First-principles data

formula & symmetry & system & experiment & functional & remark & atomic volume [Å³/atom] \\
\hline
Mn2AlCr3S8 & R-3m & - & - & DFT (r2SCAN) & - & 18 \\
η-Hf3N2 & R-3m & - & - & HISS & - & 14 \\
NiAs-type NiTe & P63/mmc & - & volume = 18.45 Å³/atom (diffraction) & DFT-PBEsol & - & 18 \\
GdAgAl4Ge2 & R-3m & - & - & DFT-PBEsol & - & 20 \\
BaSiCl5F & I4mm & - & - & DFT-PBEsol & - & 32 \\
RuAl3 & Pmmn & - & - & DFT (LDA) & - & 15 \\
Pt4InBi2Te & P-6m2 & - & - & DFT (r2SCAN) & - & 22 \\
LuRuB2 & Pnma & - & volume = 11.93 Å³/atom (diffraction) & DFT-PBEsol & - & 12 \\
Pd2Pt3Ge2 & C2/m & - & - & DFT (r2SCAN) & - & 16 \\
Hf5Te4 & I4/m & - & - & PET-MAD-S 1.6 (machine-learned potential) & - & 24 \\
Hg3SeTe2 & I-4m2 & -1.5% uniaxial deformation along [100] & - & DFT (r2SCAN) & - & 33 \\
ScMg12 & I4/mmm & - & - & DFT (r2SCAN) & - & 23 \\
InNb6S8 & P-3 & - & - & DFT (r2SCAN) & - & 18 \\
Li2HPS4 & P1 & - & - & hybrid DFT (HSE06) & - & 19 \\
A15 V3Sn & - & -1.5% (111) biaxial strain & unstrained V3Sn (Pm-3n): volume = 15.44 Å³/atom (diffraction) & DFT (r2SCAN) & - & 15 \\
cubic perovskite LaAlO3 & - & -2% (001) biaxial strain & unstrained LaAlO3 (Pm-3m): volume = 11.08 Å³/atom (diffraction) & SevenNet-0 (machine-learned potential) & - & 11 \\
Hf2TiS4Se2 & Cm & +1% (001) biaxial strain & - & rev-vdW-DF2 & - & 22 \\
Y3ThBi4 & Cmmm & - & - & DFT (r2SCAN) & - & 32 \\
ScNiSn2 & Cmcm & - & - & DFT (r2SCAN) & - & 21 \\
MgGaIrO5 & P-1 & - & - & DFT (r2SCAN) & - & 11 \\
AuInGe & F-43m & - & - & DFT (r2SCAN) & - & 22 \\
Al4SnSb2Se & I-42m & - & - & DFT (r2SCAN) & - & 28 \\
Ta3V(PO4)6 & P1 & - & - & r²SCAN+U & - & 14 \\
La3Mg7Sn4 & C2/m & - & - & DFT (r2SCAN) & - & 26 \\
SrCaSe6 & P-4 & - & - & PET-OMat-S (machine-learned potential) & - & 26 \\
Ru3Pt2Ni & P4/mmm & +1.5% (100) biaxial strain & - & hybrid DFT (HSE06) & - & 14 \\
NiV & Pm-3m & - & - & DFT (LDA) & doubtful & 11 \\
Zr3AlN & Cmcm & - & - & hybrid DFT (HSE06) & - & 17 \\
RbBa3TaO6 & R-3c & - & - & DFT (r2SCAN) & - & 18 \\
CSe2 & Cmce & under 0.5 GPa pressure & - & rVV10 & - & 27 \\
c-BN & - & +2.4% uniaxial deformation along [001] & unstrained BN (F-43m): volume = 5.91 Å³/atom (diffraction) & DFT (r2SCAN) & - & 6 \\
ZrRhPtAu & Pmmm & - & - & DFT (r2SCAN) & - & 16 \\